formula, space group, case, experiment, functional, volume [Å³/atom]
La2MgFeO6, P21/c, -, -, DFT-PBE, 12
TiMoN₂, #44, -1.6% isotropic strain within the (001) plane, -, PET-MAD-S 1.6 (machine-learned potential), 10
BaCuGe, P-6m2, -, -, DFT-r2SCAN, 26
ThSe2, Pnma, -, volume = 25.41 Å³/atom (diffraction), rev-vdW-DF2, 25
FePt₂Al₃, #164, -, -, DFT-r2SCAN, 14
La₄SbP₃, #221, -, -, DFT-PBE, 30
Mn₅Co₂Ga, #31, -, -, DFT-r2SCAN, 13
Zn₂Cd₂S₂TeSe, #42, superlattice with 1/1 periodicity, -, PET-OMAD-S (machine-learned potential), 25
NaNCS, R3m, -, NaNCS (Pnma): volume = 19.36 Å³/atom (diffraction), r2SCAN+SOC, 19
Li₃MgNpO₆, #5, -, -, DFT-r2SCAN, 10
Sr₄As₂BrCl, #10, -, -, r2SCAN+rVV10, 32
ZrH (zirconium monohydride), #129, -, ZrH (P42/mmc): volume = 13.01 Å³/atom (diffraction), DFT-PBEsol, 13
CuIr, P-3m1, -, -, DFT-PBE, 14
SrAu₂Zn₃, #191, -, -, DFT-PBEsol, 19
Ta3AlC2, P63/mmc, -, "volume = 13.32 Å³/atom (293 K, diffraction)", DFT-r2SCAN, 13
Li₂AgNbO₄, #187, at 12 GPa, -, DFT-PBE, 12
Cs₂Po, #189, -, -, r2SCAN+rVV10, 54
Sr2CdAl3, R-3m, -, -, DFT-r2SCAN, 24
Sr₂MnReO₆ double perovskite, -, -, -, r2SCAN+U, 13
TlSbTe₂ (thallium antimony telluride), #166, -, volume = 32.93 Å³/atom (diffraction), DFT (LDA), 31
fluorite-type LaH2, Fm-3m, -, volume = 15.09 Å³/atom (diffraction), DFT-PBE, 15
BeCO₃ (beryllium carbonate), #136, -, -, DFT-r2SCAN, 12
BeGaBS₄, #82, -, -, HSEsol, 16
MgTeF6, R-3, -, -, DFT-r2SCAN, 14